formula & space group & system & functional & remark & result & expt. \\
\hline
Ni(UO2)2(PO4)2·12H2O & P-1 & - & r2SCAN+U+rVV10 & - & hydrogen 1s occupation number per atom 0.4; centre of gravity of the occupied H 1s states with respect to the top of the valence band -6.73 eV; phosphorus 3p occupation number per atom 1.0; centre of gravity of the occupied P 3p states with respect to the top of the valence band -5.27 eV; oxygen 2p occupation number per atom 4.9; centre of gravity of the occupied O 2p states with respect to the top of the valence band -3.25 eV & - \\
Cu6Sn5 & C2/c & (001) surface & r2SCAN meta-GGA & - & specific surface energy 0.89 J m⁻² & - \\
B1 MgO & - & +3.6% biaxial strain parallel to (110) & PET-OMat-S (machine-learned potential) & - & strain-induced change in total energy 26.42 meV/atom; mean in-plane stress (negative in compression) 11.55 GPa & - \\
Au4In7Sn & P-43m & - & DFT (PBEsol) & without LO-TO splitting & highest-frequency Γ mode without LO–TO splitting 149 cm⁻¹ & - \\
F4 Mo1 O2 Rb2 & #40 & oxygen monovacancy & r2SCAN with HSE06 band edges & further charges may be stable & free-to-bound emission linewidth at room temperature (electron capture in charge state +2) 0.75 eV & - \\
zinc-blende ZnS & F-43m & In on Zn's site, in the growth that favours it most & r2SCAN with HSE06 band edges & further charges may be stable & formation energy E_f of the defect with charge +1 for a Fermi level at the top of the valence band -1.50 eV; formation energy E_f of the defect with charge -1 for a Fermi level at the top of the valence band 4.85 eV & - \\
Po2 Sr1 Tl2 & #166 & - & r2SCAN+rVV10 shifted to the HSE06 gap & - & long-wavelength refractive index 3.24; high-frequency dielectric constant 10.5; refractive index at 589 nm 4.20; optical anisotropy Δn in the long-wavelength limit 0.176; Δn at 589 nm 0.395; E_onset (direct absorption, α = 1/μm) 1.99 eV & - \\
Li4 S8 Sc3 U1 & #166 & - & r2SCAN meta-GGA & - & scandium site moment 0.09 Bohr magnetons; uranium site moment 2.25 Bohr magnetons & - \\
HfPdAg & P4/nmm & - & r2SCAN meta-GGA & metallic, and in good metals electrons carry most of the heat & Pugh's ratio B/G 2.54; longitudinal sound velocity 4.29 km s⁻¹; shear-wave speed cs 2.18 km s⁻¹; average speed of sound 2.44 km s⁻¹; θD 279 K; minimum lattice thermal conductivity 0.71 W m⁻¹ K⁻¹ & - \\
TlTaS3 & Pnma & interstitial H, in the growth that favours it most & r2SCAN with HSE06 band edges & - & energy of defect formation with the Fermi level at the gap centre 0.44 eV & - \\
SrAg4Ga2 & P42/mnm & - & r2SCAN meta-GGA & - & intensity reflection coefficient at 450 nm 62 %; intensity reflection coefficient at 550 nm 65 %; intensity reflection coefficient at 633 nm 66 %; intensity reflection coefficient at 650 nm 66 % & - \\
O8 Rb1 S2 Yb1 & #13 & - & r2SCAN meta-GGA & - & magnitude of the S quadrupole coupling constant 4.78 MHz; highest pure quadrupole resonance frequency of sulfur 2.70 MHz & - \\
Ni8 Rh1 Sc3 & #160 & - & r2SCAN meta-GGA & - & saturation magnetisation μ_0M_s 0.19 T; spin polarization of the density of states at the Fermi level -46 % & - \\
Ba3 Gd3 Na1 O20 Si6 & #40 & - & HSE06 hybrid DFT & - & calculated Eg^dir 6.46 eV & - \\
Hf1 O7 Si2 V1 & #5 & - & SCAN & - & calculated band gap 1.92 eV & - \\
C5H6ClN3O & #62 & - & r2SCAN+rVV10 shifted to the HSE06 gap & - & E_onset (direct absorption, α = 1/μm) 5.39 eV; calculated onset energy in excess of the band gap Eg 0.17 eV; E_onset (direct absorption, α = 10/μm) 5.74 eV; direct-transition absorption coefficient α(589 nm) 0.00 per μm; ideal solar cell efficiency η (thickness L = 0.5 μm, direct absorption) 0.0 % & - \\
Ge1 In1 Te3 & #148 & hydrogen interstitial defect, under the most favorable growth conditions for the defect & r2SCAN+rVV10 with HSE06 band edges & - & energy of defect formation with the Fermi level at the gap centre 1.38 eV & - \\
Ca10 O25 V6 & #174 & - & r2SCAN meta-GGA & signs depend on the cell's orientation & d11 coefficient for second-harmonic generation -1.35 pm/V; d22 coefficient for second-harmonic generation 0.75 pm/V & - \\
BaF3 & P21/m & - & r2SCAN meta-GGA & - & net spin moment 0.25 μB/atom & - \\
Zr9Mo4O3 & P63/mmc & at 300 K & r2SCAN meta-GGA & - & cubic anharmonic force as a percentage of the harmonic force at classical thermal displacements 12; percent 4-phonon contribution to τ⁻¹ of heat-carrying phonons 2; off-diagonal contribution to lattice thermal conductivity in percent 4 & - \\
Li1 Na1 Se1 & #62 & - & r2SCAN meta-GGA & - & Na root mean square displacement (1D RMSD) at 0 K 0.072 Å; Li root mean square displacement (1D RMSD) at 0 K 0.091 Å; Se root mean square displacement (1D RMSD) at 0 K 0.046 Å & - \\
BaCu2S2 & I4/mmm & - & r2SCAN+rVV10 & - & cell volume per atom 18.8 Å3/atom & BaCu2S2 (Pnma): volume 19.67 Å³/atom (diffraction) \\
interface between scandium trialuminide (111) and Ta-terminated tantalum nitride (0001) (tungsten carbide type) & - & - & r2SCAN+rVV10 & this method failed its lab check & interface separation energy 4.14 J m⁻²; work of adhesion Wad (at most 2γ_metal) 3.00 J m⁻²; equilibrium contact angle 0 degrees & - \\
orthorhombic Ba2PdF6(111)/orthorhombic BaPdS2(010) interface & - & - & r2SCAN+rVV10 with HSE06 band edges & - & valence-band offset (Ba2PdF6 minus BaPdS2) -2.48 eV; conduction-band offset (Ba2PdF6 minus BaPdS2) 0.34 eV & - \\
Cd1 S2 Zn1 & #26 & cadmium-on-zinc antisite defect, under the most favorable growth conditions for the defect & r2SCAN with HSE06 band edges & - & energy of defect formation with the Fermi level at the gap centre 0.06 eV & - \\
CuAmOS & P4/nmm & - & r2SCAN meta-GGA & - & unscreened plasma frequency 0.87 eV; vF,rms 1.03 ×10⁵ m/s; ρλ 72.1 ×10⁻¹⁶ Ω m²; lowest plasma frequency ωp 0.65 eV; maximum plasma frequency 0.97 eV; resistivity scaling figure of merit ρλ for the best axis 60.8 ×10⁻¹⁶ Ω m² & - \\
C7H8S & #4 & - & optB86b-vdW & - & calculated min. direct gap 3.527 eV & - \\
Hf2TaCl & R-3m & - & r2SCAN+rVV10 & - & enthalpy of formation -0.56 eV per atom & - \\
B2 SmRh(110)/pyrochlore gadolinium titanate (110) interface & - & - & r2SCAN+rVV10 & this method failed a lab check: work of separation & work of separation per unit area 1.56 J m⁻² & - \\
Au1 Mo1 Pt6 & #123 & - & r2SCAN meta-GGA & - & dNN(Mo–Pt) 2.73 Å; dNN(Pt–Pt) 2.73 Å; dNN(Pt–Au) 2.80 Å & - \\
Fe(H2PO4)3 & R-3c & - & r2SCAN+U & - & single-crystal elastic constant C11 63.7 GPa; single-crystal elastic constant C12 22.4 GPa; single-crystal elastic constant C13 33.6 GPa; single-crystal elastic constant C33 53.6 GPa; single-crystal elastic constant C44 26.6 GPa; single-crystal elastic constant C14 -13.5 GPa & - \\
Nb4AlC2P & P-6m2 & - & optB88-vdW & - & enthalpy of formation -0.72 eV per atom & - \\